First-principles data

| Crystal | Symmetry | System | Theory | Remark | Result | measured |
|---|---|---|---|---|---|---|
| magnesium gold phosphide MgAuP | P4/nmm, no. 129 | - | LDA | - | minimum optical phonon frequency ω_min at the Γ point (imaginary modes negative) -88.58 cm⁻¹ | - |
| La6AsS5 | C2/m | - | r2SCAN | - | calculated energy gap 0.0 eV | - |
| ThPo2Cl2 | C2/m, no. 12 | - | r2SCAN+rVV10 | - | CIELAB lightness L* 64; a* 6; b* value 7; chroma (C*ab) 9 | - |
| magnesium yttrium carbide MgY3C | Pm-3m, no. 221 | +3% uniaxial strain along [110], other dimensions held | r2SCAN | - | minimum optical phonon frequency ω_min at the Γ point (imaginary modes negative) 96.64 cm⁻¹ | - |
| CdCoF6 | R-3 | - | r2SCAN+U | - | compression modulus 34 GPa | - |
| PaSeSBr | P3m1, no. 156 | - | r2SCAN+rVV10 | - | energy above the ground-state hull 104 meV atom⁻¹; cohesive energy 5.05 eV atom⁻¹; mass per unit volume 6.01 g/cm³; formation energy per atom including spin-orbit coupling -1.530 eV atom⁻¹ | - |
| amorphous ZrSiO4 | - | Sb on Si's site, mean over sites | HSE06 | this method missed its lab check; a learned potential made the glass | ε_vert(+1→0) − E_VBM 5.07 eV; energy separation from the vertical +1 → 0 level up to the conduction band edge 0.49 eV; ε_vert(0→+1) − E_VBM 1.07 eV; energy separation from the vertical 0 → +1 level up to the conduction band edge 4.50 eV; ε_vert(0→-1) − E_VBM 4.20 eV; energy separation from the vertical 0 → -1 level up to the conduction band edge 1.37 eV | - |
| YMg2Cu2 intermetallic | I4/mmm, no. 139 | - | r2SCAN | - | interband part of Im ε(ω) at a photon energy of 0.5 eV 67; interband part of Im ε(ω) at a photon energy of 0.75 eV 23; interband part of Im ε(ω) at a photon energy of 1 eV 18; interband part of Im ε(ω) at a photon energy of 1.25 eV 17; interband part of Im ε(ω) at a photon energy of 1.5 eV 9.2; interband part of Im ε(ω) at a photon energy of 2 eV 11 | - |
| Sr3Ag2In4 intermetallic | C2/m, no. 12 | - | r2SCAN | - | temperature coefficient of resistivity at 300 K 0.34 % per K; ρ(77 K) 8.0 micro-ohm cm; resistivity of a 8 nm nanowire along the most favorable of the three axes at 300 K 44 micro-ohm cm; current-weighted MFP at 300 K 7.8 nm; Drude relaxation time at 300 K 12 fs; Wiedemann–Franz electronic thermal conductivity at 300 K 19 W m⁻¹ K⁻¹ | - |
| Ni2CoTeO6 | R3, no. 146 | - | r2SCAN+U | - | average phonon frequency of the Ni atoms 229 cm⁻¹; average phonon frequency of the Co atoms 199 cm⁻¹; average phonon frequency of the Te atoms 256 cm⁻¹; average phonon frequency of the O atoms 466 cm⁻¹ | - |
| C22H46N6S2 | P-1, no. 2 | - | r2SCAN+rVV10 | - | modulus of elasticity in shear 4.7 GPa; elastic modulus 12.7 GPa; Poisson ratio 0.33; mass per unit volume 1.25 g/cm³; K 11.8 GPa; universal anisotropic index 6.5 | - |
| calcium tantalum oxide CaTa2O6 | P-31m, no. 162 | - | a hybrid's calculation of manganese's light (HSE06 ΔSCF on r2SCAN+U's structure, scaled to measurement) | - | Eem(Mn²⁺) 2.457 eV | - |
| AsP | P21/m, no. 11 | - | r2SCAN+rVV10 | - | compression modulus 28 GPa | - |
| BaHfZrOs3PdAl2 | Pmmn, no. 59 | - | PBEsol | - | net magnetization 0.0 μB/atom | - |
| Lu2ScInGaN5 | Imm2 | - | HSE06 | - | mass per unit volume 8.937 g/cm³; mean distance to the closest neighbouring atom 2.236 angstrom; lattice constant a 3.243 angstrom; unit-cell edge length b 4.646 angstrom; lattice parameter c 16.02 angstrom; Sc–neighbour distance averaged over the 6 closest atoms 2.280 angstrom | - |
| samarium cobalt oxide SmCoO3 | Pnma, no. 62 | - | r2SCAN+U | - | modulus of elasticity in shear 106 GPa; elastic modulus 271 GPa; Poisson ratio 0.28; mass per unit volume 8.08 g/cm³; K 205 GPa; universal anisotropic index 0.44 | density = 8.04 g/cm³ (perovskite, from unit-cell volume) |